| Crystal | Space group | Case | experiment | Functional | Remark | Result |
|---|---|---|---|---|---|---|
| InSbTe₃ | R3m | - | - | r2SCAN + SOC | The undoped crystal's own electrons and holes change the coefficient by 10 μV/K or more up to 10¹⁹ per cm³ at 300 K, up to 10²⁰ at 600 K and up to 10²⁰ at 900 K, and the second set's often at heavier doping and lower temperature too. Those values, of which some even have their sign reversed, hang on the overlap, and on giving electrons and holes the same relaxation time. r2SCAN can close a real gap. HSE06 gives these bands a gap of 0.12 eV | a-axis Seebeck coefficient αa (undoped, T = 300 K) -57 μV K⁻¹; a-axis Seebeck coefficient αa (undoped, T = 600 K) -62 μV K⁻¹; a-axis Seebeck coefficient αa (undoped, T = 900 K) -46 μV K⁻¹; intrinsic Seebeck coefficient along the c axis at 300 K -107 μV K⁻¹; intrinsic Seebeck coefficient along the c axis at 600 K -130 μV K⁻¹; intrinsic Seebeck coefficient along the c axis at 900 K -124 μV K⁻¹ |
| Nb₅Mo₃ | P4/mmm | - | - | PET-OMat-S (machine-learned potential) | - | enthalpy of formation -0.08 eV per atom |
| LaIr2 on ZnO(0001) | - | - | - | DFT (r2SCAN) | - | interfacial energy γ -2.16 J/m² |
| amorphous ZnO–ZrO₂–In₂O₃ (48.8 mol% ZnO, 34.9 mol% ZrO₂, 16.3 mol% In₂O₃) | - | - | - | r2SCAN+rVV10 | a learned potential made the glass | average In Born effective charge Z* 3.31 e; average O Born effective charge Z* -2.32 e; average Zn Born effective charge Z* 2.15 e; average Zr Born effective charge Z* 4.98 e |
| film of Cu(111) on Sr-terminated SrZrO₃(101) (orthorhombic perovskite type) | - | - | - | r2SCAN+rVV10 | this method failed a lab check: a work of adhesion's change between two substrates | ideal work of separation 0.980 J/m²; work of adhesion (capped at twice the metal surface energy) 0.982 J/m²; contact angle θ 118 degrees |
| Ca₂In₁₇ | R3̄m | - | - | DFT (r2SCAN) | - | real relative permittivity (n² − k²) at 633 nm -29; Im(ε) at 633 nm 21 |
| (112̄0) Sc₃Rh₄Cu surface | R3̄m | Sc₃Rh₄Cu-terminated, with Sc₃Rh₄Cu beneath | - | DFT (r2SCAN) | - | electron work function 3.98 eV |
| Y₂Ni₄CuGe₃ | P4̄m2 | - | - | DFT (r2SCAN) | - | calculated band gap Eg 0.00 eV |
| K₂CrPu₃O₁₂ | Cm | - | - | r2SCAN+U | - | energy above the hull (EAH) 231 meV per atom; density 5.68 g/cc |
| NiTaVO₆ | C2/m | - | - | DFT (r2SCAN) | - | enthalpy of formation -2.44 eV per atom |
| cubic SnO₂ | Pa3̄ | - | bulk modulus 252 GPa (powder, multi-anvil X-ray diffraction) | DFT (r2SCAN) | - | compression modulus 229 GPa |
| double perovskite La₂FeCrO₆ | P2₁/c | - | - | r2SCAN+U | - | compression modulus 180 GPa |
| ScHfRuGa | P4mm | - | - | DFT (r2SCAN) | - | mean imaginary dielectric constant ε₂ due to interband transitions at wavelengths of 800 to 2500 nm 25 |
| BaCu3O4 | Cmmm | - | - | hybrid DFT (HSE06) | doubtful | calculated band gap Eg 2.63 eV |
| Sr3Ga4O9 | P-1 | - | - | DFT (r2SCAN) | - | specific heat cv at 298 K 0.456 J/(g K) |
| ordered In₀.₅Ga₀.₅ | Pmmn | - | - | DFT (r2SCAN) | - | imaginary part of the interband dielectric function at 3 eV 5.4; imaginary part of the interband dielectric function at 5 eV 0.98 |
| Ca4RhPd3 | P4/mmm | neutral Pd vacancy (site 1 of 3), 32-atom cell, from the pure elements | - | DFT-PBEsol | - | formation energy 0.83 eV |
| Tl₂Mn₂TiTe₆ | C2/m | - | - | r2SCAN+rVV10 | - | density of electronic states at εF 0.42 per eV per atom |
| Ba₂Ir₃ | Cmce | - | - | DFT (r2SCAN) | - | real relative permittivity (n² − k²) at 633 nm 0.60; Im(ε) at 633 nm 16 |
| AgNa₂VSe₄ | I4̄2m | - | - | DFT (LDA) | doubtful: it includes the strain energy of another functional's geometry | enthalpy of formation -0.56 eV per atom |
| LaSiBO₅ stillwellite | P3₁ | - | - | DFT (r2SCAN) | - | refractive index for light polarized perpendicular to the c axis 1.803; refractive index for light polarized along the c axis 1.818 |
| C₅H₁₁CoNO₇S | P2₁ | - | - | r2SCAN+rVV10 and HSE06 | - | elastic constant C46 -0.6 GPa |
| HfTi₂N | Cmmm | - | - | DFT (r2SCAN) | - | enthalpy of formation -1.12 eV per atom |
| VNiP | Pnma | nickel interstitial migration, path: the easiest | - | r2SCAN on a learned potential's paths | - | migration barrier 0.69 eV |
| C₁₁H₉CeN₂O₇ | P1̄ | - | - | r2SCAN+rVV10 | - | elastic constant C44 6.4 GPa; elastic constant C55 25.5 GPa; elastic constant C66 6.2 GPa; elastic constant C14 -2.8 GPa; elastic constant C15 -3.8 GPa; elastic constant C16 0.3 GPa |
| Cs₃Y₂I₉ | P6₃/mmc | - | - | r2SCAN+rVV10 | - | energy above the hull (EAH) 1 meV per atom; cohesive energy Ec 3.45 eV per atom; density 4.48 g/cc; formation enthalpy with spin-orbit coupling -1.713 eV per atom |
| Zr₃Pt | Pm3̄n | - | - | EAM (force field) | without LO-TO splitting | ω_max(Γ) 295 1/cm |
| frankdicksonite (BaF₂) | - | initial structure: fluorite | thermal conductivity 11.7 W/(m K) | DFT (r2SCAN) | - | lowest zone-centre optic mode frequency (negative when imaginary) 184.9 1/cm; average κL at 300 K 7.757 W/(m K); mean κ_lat of the monoisotopic crystal at T = 300 K 7.778 W/(m K) |
| La2YSbO7 | Imma | electrons | - | HSE06 + SOC | - | Seebeck coefficient at 900 K and a carrier concentration of 1e+18 cm⁻³ -550 μV K⁻¹; Seebeck coefficient at 900 K and a carrier concentration of 1e+19 cm⁻³ -354 μV K⁻¹; Seebeck coefficient at 900 K and a carrier concentration of 1e+20 cm⁻³ -170 μV K⁻¹ |
| YRhAl₄Ge₂ | R3̄m | - | - | DFT (r2SCAN) | - | enthalpy of formation -0.67 eV per atom |
| BaPb₂(BO₃)₂ | P3̄ | - | - | r2SCAN+rVV10 | - | avg. Bader charge (Ba) 1.68 e; avg. Bader charge (Pb) 1.29 e; avg. Bader charge (B) 2.40 e; avg. Bader charge (O) -1.51 e |
| NiIr₂Zn₄ | I4/mmm | - | - | DFT (r2SCAN) | - | magnitude of e²qQ/h at the Zn site 27.5 MHz; highest-frequency Zn NQR line 7.95 MHz |